DFT results

ZrTiF6 (zirconium titanium fluoride) [Fm-3m, no. 225] by r²SCAN+U → average volume per atom 17.6 Å³ per atom [measured: volume = 17.29 Å³/atom (diffraction)]
Cs3NaNb4O12 (cesium sodium niobium oxide) [Im-3m, no. 229] by AK13 (remark: doubtful) → effective mass of electrons 0.48 mₑ
CuAlHfS4 (copper aluminum hafnium sulfide) [Imma, no. 74] by r²SCAN shifted to the HSE06 gap → calculated offset of the absorption onset above the band gap 0.08 eV, direct absorption onset at α = 10 μm⁻¹ 2.77 eV, α at 589 nm (direct transitions only) 8.2 per μm, ideal solar cell efficiency η (thickness L = 0.5 μm, direct absorption) 30.3 %
PtGe (platinum germanide) [P6_3/mmc, no. 194] by DFT-r2SCAN → shear modulus of elasticity 50.2 GPa, modulus of elasticity in tension 137 GPa, Poisson's ratio ν 0.36, volumetric mass density 13 g/cm³, bulk modulus of elasticity 165 GPa, universal anisotropic index 1.4
Ni6PdCu5 intermetallic [Immm, no. 71] by r²SCAN+SOC → magnetic polarization J (spin only) 0.27 T
Ag2SeO3 [P21/c], Cd on Ag's site, site 4e at 0.23 0.08 0.13 by r²SCAN with HSE06 band edges → zero-phonon line for hole capture in charge state -1 2.48 eV, relaxation energy for hole capture in charge state -1 0.72 eV, average vibrational quantum for hole capture by a center of charge -1 28 meV, crossing-point barrier for nonradiative multiphonon hole capture by the center in charge state -1 1.07 eV, vertical emission energy for radiative hole capture by the -1 state 1.76 eV, emission FWHM at 300 K for hole capture in charge state -1 0.48 eV
Y2Hf2Sn2N (yttrium hafnium tin nitride) [I4/mmm, no. 139] by DFT-r2SCAN → average atomic basin volume of yttrium from Bader analysis 17.6 Å3, average atomic basin volume of hafnium from Bader analysis 15.8 Å3, average atomic basin volume of tin from Bader analysis 37.4 Å3, average atomic basin volume of nitrogen from Bader analysis 13.0 Å3
Ca2MoN3 (calcium molybdenum nitride) [P-1, no. 2] by DFT-r2SCAN → energy above the ground-state hull 68 meV/atom, cohesive energy E_c 5.13 eV atom⁻¹, volumetric mass density 4.01 g/cm³